First-principles data

hexagonal BiCFO<sub>3</sub> (P-6m2)
functional: r²SCAN
formation energy from the elements: -1.66 eV/atom

tetragonal Au<sub>2</sub>O<sub>4</sub>Pb (I4<sub>1</sub>/a)
functional: r²SCAN+rVV10
B<sub>0</sub>: 116 GPa

tetragonal CaS<sub>2</sub>Y (I4<sub>1</sub>/amd)
functional: r²SCAN
formation energy from the elements: -2.34 eV/atom

hexagonal Co<sub>3</sub>Mg<sub>2</sub>Mn (P6<sub>3</sub>/mmc)
functional: GGA-PBE
magnetization M: 0.00 μB per atom

orthorhombic Cd<sub>4</sub>PrPt (Cmcm)
functional: r²SCAN
remark: 4f moments left out
magnetization M: 0.00 μB per atom

monoclinic MnO<sub>6</sub>V<sub>2</sub> (C2)
functional: r²SCAN
volume: 22.9 A^3/atom
experimental value: MnO6V2 (C2/m): volume 11.39 Å³/atom (diffraction)

cubic F<sub>6</sub>NaSb (Fm-3m)
functional: r²SCAN
calculated density: 2.99 g/cm³
energy above the lowest-energy combination of other phases: 7 meV atom⁻¹
cohesive energy per atom: 3.84 eV/atom

red bronze KMo3O9 (C2/m)
functional: r²SCAN+rVV10
calculated bandgap energy: 0.73 eV

hexagonal Pa<sub>3</sub>Ru<sub>3</sub>Th<sub>4</sub> (P6<sub>3</sub>mc)
functional: LDA
calculated density: 13.45 g/cm³
density of states at the Fermi energy: 1.42 per eV per atom

GaP doped to 10^17.1 cm⁻³ with zinc, grown at 700 °C in 10^−2 bar of hydrogen with the anion chemical potential a fraction 0.55 of the way from the anion-poor to the anion-rich limit, and subsequently annealed at 500 °C
functional: r²SCAN
remark: in holes, at the solubility limit
log10 doping limit (cm⁻³): 19.86

rhombohedral AcBr<sub>3</sub> (R-3)
functional: HSE
calculated bandgap energy: 5.57 eV

o'-O<sub>5</sub>P<sub>2</sub> (Pnma)
functional: r²SCAN
magnetization M: 0.00 μB per atom

orthorhombic Mo<sub>3</sub>Nb (Cmmm)
functional: GGA-PBEsol
B<sub>0</sub>: 254 GPa

CsCl-type LaZn (Pm-3m)
functional: GGA-PBEsol
density of states within about 0.2 eV of the Fermi energy: 1.015 states/eV per atom
Fermi velocity averaged over the Fermi surface: 4.260 10⁵ m/s
isotropically averaged Drude plasma energy: 5.100 eV
product of resistivity and electron mean free path, averaged over directions: 10.59 10⁻¹⁶ Ω m²

monoclinic FeKSSe (C2)
functional: r²SCAN
largest atom-resolved magnetic moment: 3.27 μB
magnetic polarization J: 0.00 T
min(E<sub>non</sub>-FM) − E<sub>FM</sub>: -540 meV per magnetic atom

beta-cristobalite-type GeO2 (I-42d)
functional: GGA-PBEsol
remark: without LO-TO splitting
highest-frequency Γ mode without LO–TO splitting: 895 cm-1
experimental value: GeO2 (rutile-type, P42/mnm): highest zone-centre phonon 873 cm⁻¹ (300 K, micro-Raman spectroscopy)

tetragonal CuF<sub>4</sub>K (P4/mbm)
functional: r²SCAN+rVV10
calculated density: 3.67 g/cm³
cohesive energy per atom: 3.66 eV/atom

3C-AlN
functional: PW91
static dielectric constant ε<sub>0</sub>: 8.5
experimental value: AlN (F-43m): static permittivity 8.07 (film, from the ellipsometric dielectric function)

orthorhombic CuGe<sub>2</sub>N<sub>3</sub> (Cmc2<sub>1</sub>)
functional: HSE
magnetization M: 0.00 μB per atom

AlSb, biaxially strained by +4.5% in the (001) plane
functional: PBE+SOC
volume: 31.6 A^3/atom
experimental value: unstrained AlSb (F-43m): volume 28.86 Å³/atom (diffraction)

HfSeTe, nanosheet, bilayer, parallel stacking, Te over Hf
functional: PBE+D3(BJ)
remark: doubtful
E<sub>vac</sub> − E<sub>F</sub>: 4.83 eV

tetragonal BeIn<sub>2</sub>Te<sub>4</sub> (I-42m)
functional: r²SCAN+rVV10
average electron effective mass: 0.26 mₑ

YNiBeSi (Cmcm), wavelength: 633, thickness: 10
functional: PBEsol, for the best-conducting or the mean polarisation
lowest plasmon excitation energy (polarization-averaged or polarized along the best-conducting direction): 15.34 eV

tetragonal BaBiFPt (P4/nmm)
functional: r²SCAN
formation energy from the elements: -1.91 eV/atom

monoclinic B<sub>2</sub>NaNbO<sub>6</sub> (Cc)
functional: r²SCAN
electronic part of the relative permittivity (ε<sub>el</sub>): 3.23

ClNa
functional: r²SCAN
average electron effective mass: 0.40 mₑ

orthorhombic AuClHSc (Cmc2<sub>1</sub>)
functional: r²SCAN+rVV10
calculated density: 7.02 g/cm³
energy above the lowest-energy combination of other phases: 246 meV atom⁻¹
cohesive energy per atom: 3.97 eV/atom

monoclinic Ge<sub>3</sub>SeSnTe<sub>3</sub> (Cm)
functional: B3PW91
calculated minimum direct band gap: 1.307 eV

LiMoP2O7 (C2)
functional: r²SCAN+U
calculated density: 3.69 g/cm³

trigonal BaF<sub>6</sub>LuNa (P312)
functional: r²SCAN
magnetization M: 0.00 μB per atom

hexagonal AsBiLu<sub>2</sub> (P6<sub>3</sub>/mmc)
functional: r²SCAN
formation energy from the elements: -1.27 eV/atom

tetragonal N<sub>2</sub>NaV (I-42d)
functional: r²SCAN
magnetization M: 0.00 μB per atom